{"formula": "LiTlUBr6", "sg": "P-31c", "xc": "r2SCAN+U", "calculated least direct gap [eV]": 1.67, "calculated band gap with spin-orbit coupling [eV]": 1.26}
{"formula": "trigonal RbCdCrBr6", "sg": "P312", "xc": "r2SCAN+U+rVV10", "calculated least direct gap [eV]": 2.34}
{"formula": "monoclinic SnIr2S5", "sg": "P2/m", "xc": "HSE06", "calculated least direct gap [eV]": 1.86, "calculated band gap with spin-orbit coupling [eV]": 1.77, "calculated least direct gap with spin-orbit coupling [eV]": 1.88}
{"formula": "monoclinic K2Cu2ThS4", "sg": "C2/m", "experiment": "band gap = 2.17 eV (optical measurement)", "xc": "HSE06", "calculated least direct gap [eV]": 1.95, "calculated band gap with spin-orbit coupling [eV]": 1.95, "calculated least direct gap with spin-orbit coupling [eV]": 1.95}